DFT results

Formula, Symmetry, Case, Method, Volume [Å³/atom], experiment
C23H25NO4, P-1, at 2 GPa, r2SCAN+D3(BJ), 8.2, "C23H25NO4 (P-1) at ambient pressure: volume = 9.66 Å³/atom (173 K, diffraction)"
Al2Rh, Pmmm, -, hybrid DFT (HSE06), 14.0, -
rhombohedral Li8PbO6 (octalithium plumbate), "R-3, No. 148", -, DFT (r2SCAN), 9.2, volume = 9.24 Å³/atom (diffraction)
hexagonal CrRu3, "P63/mmc, No. 194", -, DFT (r2SCAN), 13.4, -
triclinic RbSiS3, "P-1, No. 2", -, r2SCAN+rVV10, 25.2, -
orthorhombic Rh3CuAl4, "Pmmm, No. 47", -, DFT (r2SCAN), 13.2, -
orthorhombic U2Co3Si5, "Ibam, No. 72", -, DFT (r2SCAN), 14.8, -
monoclinic NaV2O4, "C2/c, No. 15", -, r2SCAN+D4, 11.5, "volume = 11.58 Å³/atom (293 K, diffraction)"
rhombohedral IrCo3Pt, "R3m, No. 160", -, DFT (r2SCAN), 12.8, -
trigonal ordered CdSe0.5S0.5, "P3m1, No. 156", 1 + 1 superlattice, PET-OMAD-S (machine-learned potential), 26.4, -
rock-salt lanthanum monoselenide, -, -, DFT-PBEsol, 27.3, volume = 27.82 Å³/atom (diffraction)
tetragonal Ti4VN4, "I4/m, No. 87", -, DFT (r2SCAN), 10.3, -
Tl6TeO6, R-3, -, DFT (r2SCAN), 19.5, volume = 19.02 Å³/atom (diffraction)
rhombohedral ordered In0.2Al0.8P0.2As0.8, "R3m, No. 160", +1% biaxial strain in the (0001) plane, GFN1-xTB (tight binding), 22.8, -
defect chalcopyrite zinc gallium sulfide, "I-4, No. 82", -, r2SCAN-L, 21.0, -
tetragonal BiAl2S4, "P4/nnc, No. 126", -, r2SCANh, 24.7, -
orthorhombic VMn2NiP2, "Pmc21, No. 26", -, DFT (r2SCAN), 12.2, -
tetragonal CsRb2MnO4, "I-42m, No. 121", -, r2SCAN+U, 21.5, -
tetragonal Cs3O4F, "I4/mmm, No. 139", -, hybrid DFT (HSE06), 24.7, -
cubic tantalum(IV) carbide, -, +1.6% biaxial strain in the (110) plane, hybrid DFT (HSE06), 11.3, unstrained TaC (Fm-3m): volume = 11.04 Å³/atom (diffraction)
CdZnSSe, R3m, -, DFT (r2SCAN), 24.0, -
cubic ordered Sr0.75Ca0.25S, "Pm-3m, No. 221", -, DFT (r2SCAN), 26.6, -
triclinic C18H10Cl2, "P-1, No. 2", at 2 GPa, r2SCAN+D3(BJ)-ATM, 9.3, "C18H10Cl2 (P-1) at ambient pressure: volume = 10.80 Å³/atom (293 K, diffraction)"
tetragonal Mn2B (dimanganese boride), "I4/mcm, No. 140", +1% biaxial strain in the (100) plane, MACE-MPA-0 (machine-learned potential), 9.0, unstrained Mn2B (I4/mcm): volume = 9.29 Å³/atom (diffraction)